r²SCAN+U shifted to the HSE06 gap gives triclinic Cr2Ti3VP6O24 in P1 a calculated absorption onset relative to the band gap of 0.00 eV, a photon energy at which the direct absorption coefficient reaches 10 μm⁻¹ of 1.66 eV, an absorption coefficient at 589 nm from direct transitions of 0.85 per μm and an ideal solar cell efficiency η (thickness L = 0.5 μm, direct absorption) of 22.1 %.
DFT-r2SCAN predicts that the (11-20) surface of BaTiO3 in P63/mmc (ending in half a plane of O over O) has a displacement of surface oxygen atoms away from the middle of the slab of -0.23 angstrom.
DFT-r2SCAN gives Mn2VGe in P4/mmm a nearest-neighbour Mn–Ge distance of 2.66 angstrom and a nearest-neighbour Mn–V distance of 2.66 angstrom.
DFT-r2SCAN gives Zr2NbFe5B2 in P4/mbm a magnitude of e²qQ/h at the Nb site of 5.56 MHz, a highest-frequency Nb NQR line of 0.927 MHz and a principal component of the electric field gradient at the boron site of -0.02 ×10²¹ V/m².
r²SCAN+SOC gives tetragonal AlAu (100) in P4/nmm (slab thickness = 10.6 Å) a work function φ of 4.59 eV.
r²SCAN + SOC predicts that zinc-blende GaP in F-43m has an undoped thermopower S at 900 K with relaxation time inversely proportional to the DOS of -31 μV K⁻¹.
DFT-r2SCAN gives monoclinic Nb5ZrC5 (010) in C2/m a work function φ of 3.59 eV.
r²SCAN+D3(BJ) gives triclinic C10H6Br2CuI4N2 in P-1 a cell parameter a of 6.618 angstrom, a b lattice parameter of 8.509 angstrom, a c-axis lattice parameter of 8.634 angstrom, a D_calc of 3.311 g/cm3 and a mean nearest-neighbour distance of 1.454 angstrom. Experimentally, it has a = 6.698, b = 8.585, c = 8.669 Å (single crystal, 293 K, single-crystal X-ray diffraction, on the paper's own axes).
r²SCAN with HSE06 band edges predicts that the boron vacancy in monoclinic bismuth orthoborate in P21/c has a no. of unpaired e⁻ (charge +2) of 1, a no. of unpaired e⁻ (charge +1) of 0.00, a no. of unpaired e⁻ (charge -1) of 0.00 and a no. of unpaired e⁻ (charge -3) of 0.00.
DFT-r2SCAN predicts that orthorhombic MgSe2 in Pnnm has an energy above hull (E_hull) of 40 meV per atom, a cohesive energy of the solid of 3.21 eV per atom and a D_calc of 4.34 g/cm3.
DFT-PBEsol predicts that triclinic ScRbC2S5O in P1 has a static dielectric constant ε0 of 11.2.
r²SCAN+U shifted to the HSE06 gap predicts that triclinic CrSn2V3P6O24 in P1 has a calculated absorption onset relative to the band gap of 0.00 eV, a photon energy at which the direct absorption coefficient reaches 10 μm⁻¹ of 1.51 eV, an absorption coefficient at 589 nm from direct transitions of 0.81 per μm and an ideal solar cell efficiency η (thickness L = 0.5 μm, direct absorption) of 21.4 %.